r2SCAN+D3(BJ)-ATM run on CdCaH2O2F2 (Pm) finished: lowest zone-centre optic mode frequency (negative when imaginary) = 80.60 cm^-1, mean high-frequency relative permittivity = 2.579, direction-averaged n(0) = 1.606
DFT-r2SCAN run on BaSrTe2 (P4/mmm), at 2 GPa finished: lowest zone-centre optic mode frequency (negative when imaginary) = 43.80 cm^-1, average κL at 300 K = 8.293 W m-1 K-1, lattice contribution to the thermal conductivity normal to the c axis at 300 K = 8.666 W m-1 K-1, κL along the c axis at 300 K = 7.546 W m-1 K-1, average lattice thermal conductivity of the isotopically pure crystal at 300 K = 8.512 W m-1 K-1
DFT-r2SCAN run on Cu2PdZr2 (I4/mmm) finished: lowest zone-centre optic mode frequency (negative when imaginary) = 82.74 cm^-1
MACE-MPA-0 (machine-learned potential) run on SnRhSr (P4/nmm) finished: lowest zone-centre optic mode frequency (negative when imaginary) = 69.52 cm^-1
DFT-r2SCAN run on wurtzite MgTe (P63mc), -3% uniaxial strain along [11-20], other dimensions held finished: lowest zone-centre optic mode frequency (negative when imaginary) = 37.93 cm^-1, mean high-frequency relative permittivity = 4.977, direction-averaged n(0) = 2.231
DFT-PBEsol run on Ti3SiN2 (P6_3/mmc) finished: lowest zone-centre optic mode frequency (negative when imaginary) = 93.06 cm^-1, basal-plane resistivity due to electron-phonon scattering at 300 K = 41.82 uOhm cm, c-axis electron-phonon resistivity at 300 K = 53.79 uOhm cm, λep = 0.448, electronic mean free path at T = 300 K = 4.112 nm
DFT-r2SCAN run on rhombohedral LaAlO3 (R-3c), -0.8% uniaxial strain along [0001] finished: lowest zone-centre optic mode frequency (negative when imaginary) = 52.79 cm^-1, average κL at 300 K = 11.53 W m-1 K-1, lattice contribution to the thermal conductivity normal to the c axis at 300 K = 10.78 W m-1 K-1, κL along the c axis at 300 K = 13.02 W m-1 K-1, average lattice thermal conductivity of the isotopically pure crystal at 300 K = 11.54 W m-1 K-1 [experiment: unstrained LaAlO3 (R-3c): thermal conductivity = 11.5 W/(m K) (295 K, dc heated bar), thermal conductivity = 9 W/(m K) (295 K)]
DFT-HSE06 run on Ni3Sb (I4/mmm) finished: lowest zone-centre optic mode frequency (negative when imaginary) = 165.5 cm^-1
PET-MAD-S 1.6 (machine-learned potential) run on Al3Ga3P2As4 (P3m1) finished: lowest zone-centre optic mode frequency (negative when imaginary) = 41.53 cm^-1
DFT-r2SCAN run on Co2Mo (Cmcm) finished: lowest zone-centre optic mode frequency (negative when imaginary) = 123.0 cm^-1
DFT-PBEsol run on FrRb2Ag3As2 (R-3m) finished: lowest zone-centre optic mode frequency (negative when imaginary) = 41.51 cm^-1
DFT-r2SCAN run on rubidium azide (RbN3) (I4/mcm), constrained to the CsN3 lattice finished: lowest zone-centre optic mode frequency (negative when imaginary) = 49.79 cm^-1, mean high-frequency relative permittivity = 2.255, direction-averaged n(0) = 1.502, optical anisotropy Δn (ne − no) = -0.175
DFT-PBEsol run on ZnSiBiSb (I212121) finished: lowest zone-centre optic mode frequency (negative when imaginary) = 40.78 cm^-1
rVV10 run on Sn3S4Se2 (C2/m), -1.5% uniaxial strain along [010] finished: lowest zone-centre optic mode frequency (negative when imaginary) = 43.79 cm^-1
PET-OMAD-S (machine-learned potential) run on AlGa2La2As5 (I-4m2) finished: lowest zone-centre optic mode frequency (negative when imaginary) = -45.82 cm^-1
PET-OMat-S (machine-learned potential) run on CaAuB (P-6m2) finished: lowest zone-centre optic mode frequency (negative when imaginary) = 149.0 cm^-1
DFT-HSE06 run on Cd3Zn3S2Te4 (P3m1) finished: lowest zone-centre optic mode frequency (negative when imaginary) = 22.01 cm^-1
DFT-r2SCAN run on Be2CuInS4 (I-42m), on the lattice of Be2CuGaS4 finished: lowest zone-centre optic mode frequency (negative when imaginary) = 115.3 cm^-1, mean high-frequency relative permittivity = 6.202, direction-averaged n(0) = 2.490, optical anisotropy Δn (ne − no) = 0.026
DFT-PBEsol run on wurtzite InSb (P63mc), +5.4% shear strain between [1-100] and [0001] finished: lowest zone-centre optic mode frequency (negative when imaginary) = 27.39 cm^-1
PET-OMAD-S (machine-learned potential) run on Mo2RuNb (Imm2) finished: lowest zone-centre optic mode frequency (negative when imaginary) = 108.3 cm^-1
DFT-HSE06 run on Zr4Si2CN (P-3m1), (0001) biaxial strain, ε = -1.5% finished: lowest zone-centre optic mode frequency (negative when imaginary) = 88.41 cm^-1
PET-OMat-S+D3(BJ) (machine-learned potential) run on Be2Cd3SeTe4 (I-4m2) finished: lowest zone-centre optic mode frequency (negative when imaginary) = 19.36 cm^-1
PET-MAD-S 1.6 (machine-learned potential) run on CdLiKTe2 (P3m1) finished: lowest zone-centre optic mode frequency (negative when imaginary) = 39.92 cm^-1, average κL at 300 K = 1.668 W m-1 K-1, lattice contribution to the thermal conductivity normal to the c axis at 300 K = 2.018 W m-1 K-1, κL along the c axis at 300 K = 0.968 W m-1 K-1, average lattice thermal conductivity of the isotopically pure crystal at 300 K = 1.692 W m-1 K-1
DFT-PBEsol run on magnesium orthovanadate (Mg3V2O8) (Cmce), [001] axis strained uniaxially by +3.6% finished: lowest zone-centre optic mode frequency (negative when imaginary) = 133.2 cm^-1, mean high-frequency relative permittivity = 3.788, direction-averaged n(0) = 1.946